ZrVAg [P4/nmm] / PBEsol+DMFT / computed band gap: 0.0 eV
monoclinic CrICl2 [C2/m, #12] / rev-vdW-DF2 / computed band gap: 1.0 eV
InCl4 [C2/m] / HSE06 hybrid DFT / computed band gap: 4.2 eV
NbS2H, ultrathin sheet / HSE06+D3 / computed band gap: 3.3 eV
tetragonal SrS3 [P-42_1m, #113] / GW (G0W0 from r2SCAN) / computed band gap: 3.2 eV
BaNiSi2O6 [I4/mmm] / DFT (PBEsol) / computed band gap: 0.8 eV
tetragonal ordered Tl2Sb0.5As0.5Bi [I-4, #82] / HSE06 hybrid DFT / computed band gap: 0.0 eV
monoclinic LaCuO2 [C2/m, #12] / M06-SX / computed band gap: 4.2 eV
orthorhombic Li3Ti3Ir3Sn2Si [Imm2, #44] / r2SCAN+D3(BJ)-ATM / computed band gap: 1.2 eV
Ba4MgAu [P-1] / r2SCAN meta-GGA / computed band gap: 0.0 eV
tetragonal LaAg2As2 [I4/mmm, #139] / r2SCAN meta-GGA / computed band gap: 0.0 eV
hexagonal ZnTe [P6_3mc, #186] / HSE06 hybrid DFT / computed band gap: 2.3 eV; vs expt.: ZnTe (P63mc): band gap 2.3 eV (nanostructure, micro-photoluminescence of single nanowires at room temperature)